Calculations on In3Co in P42/mnm, tetragonal with r²SCAN yield a constant-volume heat capacity at 50 K of 43.2 J/(mol K), a constant-volume heat capacity at 100 K of 74.8 J/(mol K), a constant-volume heat capacity at 200 K of 92.0 J/(mol K), a constant-volume heat capacity at 298 K of 96.0 J/(mol K), a constant-volume heat capacity at 600 K of 98.8 J/(mol K) and a constant-volume heat capacity at 1000 K of 99.6 J/(mol K).
With r²SCAN, we obtain for Al2BeO4 in Pnma, orthorhombic a constant-volume heat capacity at 50 K of 2.1 J/(mol K), a constant-volume heat capacity at 100 K of 16.1 J/(mol K), a constant-volume heat capacity at 200 K of 65.8 J/(mol K), a constant-volume heat capacity at 298 K of 103.6 J/(mol K), a constant-volume heat capacity at 600 K of 150.5 J/(mol K) and a constant-volume heat capacity at 1000 K of 165.2 J/(mol K). In experiments on it, the heat capacity is 25 cal/(mol K) (chrysoberyl, 298 K).
With r²SCAN, we obtain for Mn2OsC6N6 in P-31m, trigonal a constant-volume heat capacity at 50 K of 46 J/(mol K), a constant-volume heat capacity at 100 K of 116 J/(mol K), a constant-volume heat capacity at 200 K of 210 J/(mol K), a constant-volume heat capacity at 298 K of 258 J/(mol K), a constant-volume heat capacity at 600 K of 314 J/(mol K) and a constant-volume heat capacity at 1000 K of 342 J/(mol K).
With r²SCAN, we obtain for Al2O3 in Pbca a constant-volume heat capacity at 50 K of 1.5 J/(mol K), a constant-volume heat capacity at 100 K of 13.5 J/(mol K), a constant-volume heat capacity at 200 K of 51.5 J/(mol K), a constant-volume heat capacity at 298 K of 79.0 J/(mol K), a constant-volume heat capacity at 600 K of 110.0 J/(mol K) and a constant-volume heat capacity at 1000 K of 119.0 J/(mol K). As measured, Al2O3 (phase not stated) has a heat capacity of 81 J/(mol K) (291 K).
With r2SCAN+rVV10, we obtain for InSiS3 in P-31m, trigonal a constant-volume heat capacity at 50 K of 24.5 J/(mol K), a constant-volume heat capacity at 100 K of 58.0 J/(mol K), a constant-volume heat capacity at 200 K of 93.5 J/(mol K), a constant-volume heat capacity at 298 K of 107.5 J/(mol K), a constant-volume heat capacity at 600 K of 120.0 J/(mol K) and a constant-volume heat capacity at 1000 K of 123.0 J/(mol K).
With r²SCAN, we obtain for AgNbS3 in Cmcm a constant-volume heat capacity at 50 K of 28.5 J/(mol K), a constant-volume heat capacity at 100 K of 61.0 J/(mol K), a constant-volume heat capacity at 200 K of 99.0 J/(mol K), a constant-volume heat capacity at 298 K of 111.5 J/(mol K), a constant-volume heat capacity at 600 K of 121.0 J/(mol K) and a constant-volume heat capacity at 1000 K of 123.5 J/(mol K).
With r²SCAN, we obtain for GaCd2AgS4 in I-42m, tetragonal a constant-volume heat capacity at 50 K of 68.0 J/(mol K), a constant-volume heat capacity at 100 K of 117.6 J/(mol K), a constant-volume heat capacity at 200 K of 167.2 J/(mol K), a constant-volume heat capacity at 298 K of 183.2 J/(mol K), a constant-volume heat capacity at 600 K of 195.2 J/(mol K) and a constant-volume heat capacity at 1000 K of 197.6 J/(mol K).
With r²SCAN, we obtain for Tl2Te3O7 in P-1, triclinic a constant-volume heat capacity at 50 K of 90 J/(mol K), a constant-volume heat capacity at 100 K of 149 J/(mol K), a constant-volume heat capacity at 200 K of 214 J/(mol K), a constant-volume heat capacity at 298 K of 247 J/(mol K), a constant-volume heat capacity at 600 K of 282 J/(mol K) and a constant-volume heat capacity at 1000 K of 293 J/(mol K).
With r2SCAN+rVV10, we obtain for MnGeS3 in P21/c a constant-volume heat capacity at 50 K of 31.0 J/(mol K), a constant-volume heat capacity at 100 K of 64.5 J/(mol K), a constant-volume heat capacity at 200 K of 99.0 J/(mol K), a constant-volume heat capacity at 298 K of 111.5 J/(mol K), a constant-volume heat capacity at 600 K of 121.0 J/(mol K) and a constant-volume heat capacity at 1000 K of 123.5 J/(mol K).
With r²SCAN, we obtain for wurtzite BeSe a constant-volume heat capacity at 50 K of 7.2 J/(mol K), a constant-volume heat capacity at 100 K of 18.0 J/(mol K), a constant-volume heat capacity at 200 K of 32.0 J/(mol K), a constant-volume heat capacity at 298 K of 39.6 J/(mol K), a constant-volume heat capacity at 600 K of 46.8 J/(mol K) and a constant-volume heat capacity at 1000 K of 48.8 J/(mol K).
Calculations on AgTmSe2 in P212121, orthorhombic with r²SCAN yield a constant-volume heat capacity at 50 K of 48.8 J/(mol K), a constant-volume heat capacity at 100 K of 79.2 J/(mol K), a constant-volume heat capacity at 200 K of 93.6 J/(mol K), a constant-volume heat capacity at 298 K of 96.8 J/(mol K), a constant-volume heat capacity at 600 K of 99.2 J/(mol K) and a constant-volume heat capacity at 1000 K of 99.6 J/(mol K).
With r²SCAN, we obtain for Sn2CuZr in P4/nmm, tetragonal a constant-volume heat capacity at 50 K of 38.0 J/(mol K), a constant-volume heat capacity at 100 K of 73.2 J/(mol K), a constant-volume heat capacity at 200 K of 92.0 J/(mol K), a constant-volume heat capacity at 298 K of 96.0 J/(mol K), a constant-volume heat capacity at 600 K of 98.8 J/(mol K) and a constant-volume heat capacity at 1000 K of 99.6 J/(mol K).
With r²SCAN, we obtain for ZrAsO4 in Cm a constant-volume heat capacity at 50 K of 18.0 J/(mol K), a constant-volume heat capacity at 100 K of 49.2 J/(mol K), a constant-volume heat capacity at 200 K of 89.4 J/(mol K), a constant-volume heat capacity at 298 K of 111.0 J/(mol K), a constant-volume heat capacity at 600 K of 136.2 J/(mol K) and a constant-volume heat capacity at 1000 K of 144.6 J/(mol K).
With r2SCAN+rVV10, we obtain for TaTl3Se4 in I-43m, cubic a constant-volume heat capacity at 50 K of 124.8 J/(mol K), a constant-volume heat capacity at 100 K of 164.0 J/(mol K), a constant-volume heat capacity at 200 K of 187.2 J/(mol K), a constant-volume heat capacity at 298 K of 193.6 J/(mol K), a constant-volume heat capacity at 600 K of 198.4 J/(mol K) and a constant-volume heat capacity at 1000 K of 199.2 J/(mol K).
With r2SCAN+rVV10, we obtain for Bi8Se7 in P-3m1, trigonal a constant-volume heat capacity at 50 K of 214 J/(mol K), a constant-volume heat capacity at 100 K of 316 J/(mol K), a constant-volume heat capacity at 200 K of 358 J/(mol K), a constant-volume heat capacity at 298 K of 368 J/(mol K), a constant-volume heat capacity at 600 K of 372 J/(mol K) and a constant-volume heat capacity at 1000 K of 374 J/(mol K).
With r²SCAN, we obtain for Cu2Al2Se3S in C2 a constant-volume heat capacity at 50 K of 56.0 J/(mol K), a constant-volume heat capacity at 100 K of 111.2 J/(mol K), a constant-volume heat capacity at 200 K of 163.2 J/(mol K), a constant-volume heat capacity at 298 K of 180.8 J/(mol K), a constant-volume heat capacity at 600 K of 194.4 J/(mol K) and a constant-volume heat capacity at 1000 K of 197.6 J/(mol K).
With r²SCAN, we obtain for NbGe2 in P6222 a constant-volume heat capacity at 50 K of 15.3 J/(mol K), a constant-volume heat capacity at 100 K of 44.7 J/(mol K), a constant-volume heat capacity at 200 K of 64.8 J/(mol K), a constant-volume heat capacity at 298 K of 70.2 J/(mol K), a constant-volume heat capacity at 600 K of 73.5 J/(mol K) and a constant-volume heat capacity at 1000 K of 74.4 J/(mol K).
With r²SCAN, we obtain for cubic Al3Ti a constant-volume heat capacity at 50 K of 6.8 J/(mol K), a constant-volume heat capacity at 100 K of 36.8 J/(mol K), a constant-volume heat capacity at 200 K of 74.8 J/(mol K), a constant-volume heat capacity at 298 K of 87.2 J/(mol K), a constant-volume heat capacity at 600 K of 96.4 J/(mol K) and a constant-volume heat capacity at 1000 K of 98.4 J/(mol K). Measurements on Al3Ti (I4/mmm) find a heat capacity of 90.48 J/(mol K) (powder, 298.15 K, adiabatic calorimetry).
With r2SCAN+U, we obtain for CrGeNbO6 in P42nm a constant-volume heat capacity at 50 K of 12.6 J/(mol K), a constant-volume heat capacity at 100 K of 48.6 J/(mol K), a constant-volume heat capacity at 200 K of 119.7 J/(mol K), a constant-volume heat capacity at 298 K of 160.2 J/(mol K), a constant-volume heat capacity at 600 K of 204.3 J/(mol K) and a constant-volume heat capacity at 1000 K of 216.9 J/(mol K).
With r²SCAN, we obtain for Ba2Cu2Cd2S5 in C2/m a constant-volume heat capacity at 50 K of 107 J/(mol K), a constant-volume heat capacity at 100 K of 184 J/(mol K), a constant-volume heat capacity at 200 K of 242 J/(mol K), a constant-volume heat capacity at 298 K of 258 J/(mol K), a constant-volume heat capacity at 600 K of 271 J/(mol K) and a constant-volume heat capacity at 1000 K of 273 J/(mol K).
With r2SCAN+rVV10, we obtain for Al2SeS2 in I41md, tetragonal a constant-volume heat capacity at 50 K of 26.5 J/(mol K), a constant-volume heat capacity at 100 K of 54.0 J/(mol K), a constant-volume heat capacity at 200 K of 90.0 J/(mol K), a constant-volume heat capacity at 298 K of 106.0 J/(mol K), a constant-volume heat capacity at 600 K of 119.5 J/(mol K) and a constant-volume heat capacity at 1000 K of 123.0 J/(mol K).
Calculations on ZnDyPO in R-3m, rhombohedral with r²SCAN yield a constant-volume heat capacity at 50 K of 21.6 J/(mol K), a constant-volume heat capacity at 100 K of 47.6 J/(mol K), a constant-volume heat capacity at 200 K of 76.0 J/(mol K), a constant-volume heat capacity at 298 K of 87.2 J/(mol K), a constant-volume heat capacity at 600 K of 96.4 J/(mol K) and a constant-volume heat capacity at 1000 K of 98.4 J/(mol K).
With r²SCAN, we obtain for Sc2In in P63/mmc a constant-volume heat capacity at 50 K of 25.5 J/(mol K), a constant-volume heat capacity at 100 K of 52.2 J/(mol K), a constant-volume heat capacity at 200 K of 67.5 J/(mol K), a constant-volume heat capacity at 298 K of 71.4 J/(mol K), a constant-volume heat capacity at 600 K of 74.1 J/(mol K) and a constant-volume heat capacity at 1000 K of 74.4 J/(mol K).
Calculations on TaBaF7 in P21/m, monoclinic with r²SCAN yield a constant-volume heat capacity at 50 K of 53.1 J/(mol K), a constant-volume heat capacity at 100 K of 99.0 J/(mol K), a constant-volume heat capacity at 200 K of 158.4 J/(mol K), a constant-volume heat capacity at 298 K of 187.2 J/(mol K), a constant-volume heat capacity at 600 K of 213.3 J/(mol K) and a constant-volume heat capacity at 1000 K of 220.5 J/(mol K).
Calculations on Cd2OSe in I-42d, tetragonal with r²SCAN yield a constant-volume heat capacity at 50 K of 36.4 J/(mol K), a constant-volume heat capacity at 100 K of 61.2 J/(mol K), a constant-volume heat capacity at 200 K of 83.2 J/(mol K), a constant-volume heat capacity at 298 K of 91.2 J/(mol K), a constant-volume heat capacity at 600 K of 97.2 J/(mol K) and a constant-volume heat capacity at 1000 K of 98.8 J/(mol K).
With r²SCAN, we obtain for RhLaGe2 in Cmcm, orthorhombic a constant-volume heat capacity at 50 K of 37.6 J/(mol K), a constant-volume heat capacity at 100 K of 71.2 J/(mol K), a constant-volume heat capacity at 200 K of 90.8 J/(mol K), a constant-volume heat capacity at 298 K of 95.6 J/(mol K), a constant-volume heat capacity at 600 K of 98.8 J/(mol K) and a constant-volume heat capacity at 1000 K of 99.2 J/(mol K).
With r2SCAN+rVV10, we obtain for GaGeAsS in P3m1, trigonal a constant-volume heat capacity at 50 K of 26.4 J/(mol K), a constant-volume heat capacity at 100 K of 54.4 J/(mol K), a constant-volume heat capacity at 200 K of 82.4 J/(mol K), a constant-volume heat capacity at 298 K of 91.2 J/(mol K), a constant-volume heat capacity at 600 K of 97.6 J/(mol K) and a constant-volume heat capacity at 1000 K of 98.8 J/(mol K).
Calculations on Ag2NiF4 in Pbam with r2SCAN+U yield a constant-volume heat capacity at 50 K of 47.6 J/(mol K), a constant-volume heat capacity at 100 K of 92.4 J/(mol K), a constant-volume heat capacity at 200 K of 140.0 J/(mol K), a constant-volume heat capacity at 298 K of 156.8 J/(mol K), a constant-volume heat capacity at 600 K of 169.4 J/(mol K) and a constant-volume heat capacity at 1000 K of 172.9 J/(mol K).
Calculations on PtRb2Se2 in Immm, orthorhombic with r2SCAN+rVV10 yield a constant-volume heat capacity at 50 K of 62.5 J/(mol K), a constant-volume heat capacity at 100 K of 98.0 J/(mol K), a constant-volume heat capacity at 200 K of 116.5 J/(mol K), a constant-volume heat capacity at 298 K of 121.0 J/(mol K), a constant-volume heat capacity at 600 K of 123.5 J/(mol K) and a constant-volume heat capacity at 1000 K of 124.5 J/(mol K).
Calculations on ordered In0.5Al0.5As in R3m, rhombohedral with r2SCAN+rVV10 yield a constant-volume heat capacity at 50 K of 14.0 J/(mol K), a constant-volume heat capacity at 100 K of 28.4 J/(mol K), a constant-volume heat capacity at 200 K of 41.6 J/(mol K), a constant-volume heat capacity at 298 K of 45.8 J/(mol K), a constant-volume heat capacity at 600 K of 48.8 J/(mol K) and a constant-volume heat capacity at 1000 K of 49.4 J/(mol K).
Calculations on YBCO (Ba2YCu3O7) with r²SCAN yield a constant-volume heat capacity at 50 K of 55 J/(mol K), a constant-volume heat capacity at 100 K of 138 J/(mol K), a constant-volume heat capacity at 200 K of 235 J/(mol K), a constant-volume heat capacity at 298 K of 276 J/(mol K), a constant-volume heat capacity at 600 K of 311 J/(mol K) and a constant-volume heat capacity at 1000 K of 318 J/(mol K). Experiment gives it a heat capacity of 290 J/(mol K) (298 K, approximate value, nominal oxygen content).
Calculations on CrVO4-type TlPO4 with r²SCAN yield a constant-volume heat capacity at 50 K of 23.4 J/(mol K), a constant-volume heat capacity at 100 K of 49.2 J/(mol K), a constant-volume heat capacity at 200 K of 82.2 J/(mol K), a constant-volume heat capacity at 298 K of 102.6 J/(mol K), a constant-volume heat capacity at 600 K of 131.4 J/(mol K) and a constant-volume heat capacity at 1000 K of 142.2 J/(mol K).